crystal, symmetry, method, result, measured
NiRbCsI₄, P2₁/m, r2SCAN+U+rVV10, enthalpy of formation -1.1 eV per atom, -
Ag₃Pd₆Ge, P2₁/m, "r2SCAN, from the optical spectrum", plasma frequency ωp of the free electrons 4.13 eV, -
Pt₂Pd₂IrFe₂, C2/m, r2SCAN meta-GGA, mean Bader atomic volume of iron 10.1 Å³; mean Bader atomic volume of iridium 17.5 Å³; mean Bader atomic volume of palladium 14.7 Å³; mean Bader atomic volume of platinum 16.7 Å³, -
La₄O, Pm3̄m, r2SCAN+rVV10, interband contribution to ε2 at 0.5 eV 79; interband contribution to ε2 at 0.75 eV 53; interband contribution to ε2 at 1 eV 50; interband contribution to ε2 at 1.25 eV 42; interband contribution to ε2 at 1.5 eV 28; interband contribution to ε2 at 2 eV 15, -
V₅TaC₃, C2/m, r2SCAN meta-GGA, ρ 7.52 g/cc, -
wurtzite CoO, P63mc, r2SCAN+U, average volume per atom 12 A^3/atom, CoO (Fm-3m): volume = 9.71 Å³/atom (diffraction)
W₂O₁₃P₃, P1̄, r2SCAN+U, electron DOS effective mass 13 m_e; effective DOS Nc (T = 300 K) 1.2e+21 cm⁻³; energy offset of the next same-spin conduction band 0.08 eV; energy separation to the opposite-spin conduction band minimum 0.01 eV; effective mass of holes 8.1 m_e; mh* (DOS) 6.3 m_e, -
PtK₂TeSe, C2/m, r2SCAN meta-GGA, hole eff. mass (directional harmonic avg.) 1.343 m_e; energy relative to the composition-weighted average of K₂PtTe₂ and K₂PtSe₂ in their Immm forms 16.58 meV/atom, -